Computed values

- Y3In3ZrSe8 (R-3m): HSE06 + SOC undoped thermopower at 300 K with ∇T along a -23 uV/K, undoped thermopower at 600 K with ∇T along a -16 uV/K, undoped thermopower at 900 K with ∇T along a -6 uV/K, undoped c-axis Seebeck coefficient at 300 K 891 uV/K, undoped c-axis Seebeck coefficient at 600 K 503 uV/K, undoped c-axis Seebeck coefficient at 900 K 372 uV/K
- Tl3LaSm2S6 (C2/m): r²SCAN+rVV10 shifted to the HSE06 gap (remark: 4f levels left out) theoretical onset energy in excess of the band gap Eg 0.86 eV, direct absorption onset at α = 10 μm⁻¹ 3.85 eV, direct absorption coefficient at 589 nm 0.00 per μm, η_max of an ideal 0.5 μm thick solar cell (direct transitions only) 2.2 %
- vanadium disulfide (P63/mmc), fixed NbS2 cell: HSE06+D3(BJ) (remark: without LO-TO splitting) highest optical phonon frequency at Γ 441 cm-1 [experimental value: unstrained VS2 (P-3m1): highest zone-centre phonon 390 cm⁻¹ (powder, 5 K, far-infrared absorption in a CsI pellet)]
- NH4GdP4O12 (C2/c): r²SCAN shifted to the HSE06 gap direct absorption onset at α = 1 μm⁻¹ 7.59 eV, theoretical onset energy in excess of the band gap Eg 0.06 eV, direct absorption onset at α = 10 μm⁻¹ 9.83 eV, direct absorption coefficient at 589 nm 0.00 per μm, η_max of an ideal 0.5 μm thick solar cell (direct transitions only) 0.0 %
- Zr8Sn (I4/mmm): r2SCAN meta-GGA modulus of rigidity (G) 40.5 GPa, Young modulus 107 GPa, Poisson's ratio ν 0.32, theoretical density 6.83 g/cm³, bulk modulus of elasticity 97.3 GPa, A^U 0.96
- Ta2CoAl3 (R-3m), uniaxial [11-20] strain of +1%, laterally clamped: r2SCAN meta-GGA average distance from each atom to its closest neighbor 2.594 Å, shortest center-to-vertex distance in the Co coordination polyhedron 2.448 Å, distance from cobalt to the furthest atom in its first coordination sphere 2.455 Å
- nickel metavanadate (C2/m): r²SCAN+U abs(CQ) for V 7.09 MHz, highest pure quadrupole resonance frequency of vanadium 1.50 MHz
- Y2VPO8 (I-4m2), substitutional germanium on the phosphorus site, substitution level 1/4: TM total magnetic moment per cell 1 μ_B, highest spin magnetic moment among all atomic sites 0.132 μ_B